Task: estimate the GW (G₀W₀@PBEsol) result for gallium monophosphide (+0.75% biaxial strain in the (001) plane).
Answer: calculated lowest direct band-gap energy E_dir 2.604 eV
In the lab, unstrained GaP (zincblende, F-43m) shows a smallest direct gap of 2.8 eV (0 K).

Task: estimate the DFT-LDA result for HfPtSi (Pnma).
Answer: V/N 15.5 Å^3/atom
Measurements on HfPtSi (Pnma) find a volume of 15.91 Å³/atom (diffraction).

Task: estimate the r²SCAN+rVV10 result for PbSe₃Sr₂ (Immm).
Answer: E_form -1.81 eV per atom

Task: estimate the DFT (PBEsol) result for MgGeN2 (R-3m) (+3% biaxial strain in the (0001) plane).
Answer: out-of-plane strain normal to (0001) -0.753 %

Task: estimate the DFT (PBEsol) result for AlMoNiW (F4̄3m).
Answer: calculated E_g 0.00 eV

Q: What does r²SCAN+U give for manganite (manganese(III) oxide hydroxide)?
A: The largest atomic magnetic moment is 3.33 μ_B, the J_s is 0.00 T and the lowest energy among non-FM spin configurations, referenced to FM is -37 meV per magnetic atom.

Task: estimate the r²SCAN+rVV10, from the optical spectrum result for TiTa2S6 (P-31m).
Answer: Drude plasma frequency 3.94 eV

Q: What does HSE06 hybrid DFT give for AgAlS₄Zn₂ (I4̄2m)?
A: The net magnetic moment μ is 0.00 μ_B/atom.

Task: estimate the r2SCAN meta-GGA result for KLa₅O₁₈Ti₅ (R3).
Answer: static dielectric constant ε_0 89.5

Q: What does r2SCAN meta-GGA give for Cd₂CsHg₂La (P6₃/mmc)?
A: The ρ_calc is 7.31 g/cc, the formation energy ΔE_cp relative to the most competing phases is 29 meV per atom, the cohesive energy of the solid is 1.63 eV per atom and the density of states at the Fermi energy is 0.74 per eV per atom.

Q: What does MACE-MPA-0+D3(BJ) (machine-learned potential) give for MoS₂Se₆W₃ (Pm) (+3% uniaxial strain along [010])?
A: The V/N is 20.4 Å^3/atom.

Task: estimate the vdW-DF-C09 result for CaGa2P2 (P63/mmc).
Answer: E_form -0.72 eV per atom

Task: estimate the r²SCAN+rVV10 result for AgC₄Cl₂Cs (P2₁/m).
Answer: net magnetic moment μ 0.00 μ_B/atom

Q: What does r²SCAN+rVV10 give for Cs2Ca(TeO3)2 (R-3m)?
A: The E_form is -1.90 eV per atom.

Q: What does r²SCAN+U give for Na2LiCoF6 (P-31m)?
A: The ρ_calc is 3.04 g/cc and the formation energy ΔE_cp relative to the most competing phases is 75 meV per atom.

Task: estimate the r2SCAN meta-GGA result for Co₃Ni (P4/mmm).
Answer: V/N 10.9 Å^3/atom

Task: estimate the HSE06 hybrid DFT result for Lu₆O₁₈Sc₅Tl (P1).
Answer: V/N 12.3 Å^3/atom

Task: estimate the DFT (PBE) result for Ge₂Ni₂Sr(001) (I4/mmm) (no spin).
Answer: surface energy 0.95 J m⁻²

Task: estimate the r2SCAN meta-GGA result for VZrC2 (P-6m2).
Answer: room-temperature resistivity 34.6 micro-ohm cm

Task: estimate the HSE06 hybrid DFT result for trigonal Bi₂Ge₂Te₅.
Answer: calculated smallest valence-to-conduction band separation at the same k-point 1.05 eV

Q: What does DFT (PBEsol) give for L11 CuPt (R3̄m)?
A: The average electron speed at the Fermi level is 7.469 10⁵ m/s, the ħω_p (directional average) is 7.019 eV, the intraband plasma frequency ω_p (E ∥ ab) is 7.838 eV, the intraband plasma frequency ω_p (E ∥ c) is 4.992 eV, the bulk resistivity × MFP, directional mean is 8.250 10⁻¹⁶ Ω m² and the basal-plane ρλ is 6.765 10⁻¹⁶ Ω m².

Task: estimate the HSE06@PBE result for monocalcium silicate (R3̄c).
Answer: calculated lowest direct band-gap energy E_dir 5.606 eV

Task: estimate the r²SCAN+rVV10 result for As₄Cl₄O₄ (I4̄).
Answer: V/N 23.9 Å^3/atom

Q: What does HSE06 hybrid DFT give for PdGe2Se2 (R-3)?
A: The calculated E_g is 0.00 eV.

Q: What does r2SCAN meta-GGA give for FeGaSb₂ (I4̄2d)?
A: The ρ_calc is 5.47 g/cc, the formation energy ΔE_cp relative to the most competing phases is 268 meV per atom and the cohesive energy of the solid is 3.00 eV per atom.

Q: What does DFT-LDA give for RuAu (P-6m2)?
A: The V/N is 14.8 Å^3/atom.

Task: estimate the r2SCAN meta-GGA result for iron palladium (Fd3̄m).
Answer: V/N 13.8 Å^3/atom

Q: What does DFT (PBE) give for SSbSeTl (F4̄3m)?
A: The E_form is -0.32 eV per atom.

Task: estimate the r²SCAN+U result for Fr4MnO4F (P21/m).
Answer: net magnetic moment μ 0.00 μ_B/atom

Q: What does DFT (PBE) give for Al₂Ni (P3̄m1)?
A: The DOS near E_F (about ±0.2 eV) is 0.429 states/eV per atom.

Q: What does PET-OMAD-S (machine-learned potential) give for hexagonal-diamond Ge (P63/mmc) (started as lonsdaleite) (remark: without LO-TO splitting)?
A: The highest-frequency Γ mode without LO–TO splitting is 285 cm-1.
In the lab, Ge (P63/mmc) shows a highest zone-centre phonon of 299 cm⁻¹ (4-layer polytype, powder, Raman).

Q: What does DFT (PBEsol) give for N₂O₃Ti₃ (Cmcm)?
A: The ρ_calc is 4.04 g/cc.